DFT results

We ran PBEsol on Au3Ag3Sn2 (space group P-6m2) and found that its lattice constant a is 5.968 Å and its lattice constant c is 4.773 Å. We ran PBEsol on Sc2AlN3 (space group I4/mmm) and found that its lattice constant a is 3.098 Å, its lattice constant c is 12.97 Å, its density is 4.238 g/cm³ and its mean distance to the nearest neighbour is 2.092 Å. When MgBe2N2 (space group P-3m1) (at 4.5 GPa) is calculated with PBEsol, the lattice constant a is 2.918 Å, the lattice constant c is 5.026 Å, the density is 3.151 g/cm³, the mean distance to the nearest neighbour is 1.838 Å, the shortest distance from Mg to its first shell of neighbours is 2.184 Å and the longest distance from Mg to its first shell of neighbours is 2.184 Å. When MgBe2N2 (P-3m1) at ambient pressure is measured, a = 2.955, c = 5.088 Å (diffraction). When T′-lanthanum copper oxide (+2.4% uniaxial strain along [110]) is calculated with PBEsol, the lattice constant a is 4.001 Å, the lattice constant c is 12.43 Å, the density is 6.769 g/cm³, the mean distance to the nearest neighbour is 2.208 Å, the shortest distance from La to its first shell of neighbours is 2.364 Å and the longest distance from La to its first shell of neighbours is 2.364 Å. When unstrained La2CuO4 (Cmce) is measured, the density is 7.03 g/cm³ (single crystal, annealed in N2). When unstrained La2CuO4 (tetragonal K2NiF4 type, I4/mmm) is measured, a = 3.778, c = 13.093 Å. When fluorite-type titanium(II) hydride is calculated with r2SCAN, the lattice constant a is 4.405 Å, the density is 3.877 g/cm³, the mean distance to the nearest neighbour is 1.907 Å and the shortest distance from Ti to another atom is 1.907 Å. When TiH2 (Fm-3m) is measured, a = 4.454 Å (CaF2 type) and the density is 3.75 g/cm³ (fcc). When rock salt lithium fluoride (at 3 GPa) is calculated with PBEsol, the lattice constant a is 3.948 Å, the density is 2.799 g/cm³, the mean distance to the nearest neighbour is 1.974 Å, the shortest distance from Li to its first shell of neighbours is 1.974 Å, the longest distance from Li to its first shell of neighbours is 1.974 Å and the change in volume is -3.700 %. Measurements on LiF (fcc, Fm-3m) at ambient pressure find a = 3.99 Å (0 K, extrapolated from room temperature to static limit, zero-point motion removed). Measurements on LiF (halite type, Fm-3m) at ambient pressure find a density of 2.638 g/cm³ (X-ray density). When antifluorite dirubidium sulfide (at 2 GPa) is calculated with PBEsol, the lattice constant a is 7.438 Å, the density is 3.277 g/cm³, the mean distance to the nearest neighbour is 3.221 Å, the shortest distance from Rb to its first shell of neighbours is 3.221 Å, the longest distance from Rb to its first shell of neighbours is 3.221 Å and the change in volume is -8.656 %. In the lab, Rb2S (Fm-3m) at ambient pressure shows a = 7.65 Å. In the lab, Rb2S (cubic, Fm-3m) at ambient pressure shows a density of 2.91 g/cm³ (298 K). We ran PBEsol on Pd$_\text{Ni}$ (site 2 of 3) in Co$_{3}$Pt$_{2}$Ni$_{3}$ (space group Pmmm, orthorhombic) (16.7% Pd) and found that its lattice constant a is 3.592 Å, its lattice constant b is 3.684 Å, its lattice constant c is 7.261 Å, its mean distance from the doped site to its 12 nearest neighbours is 2.607 Å and its change in volume per atom is 2.487 %.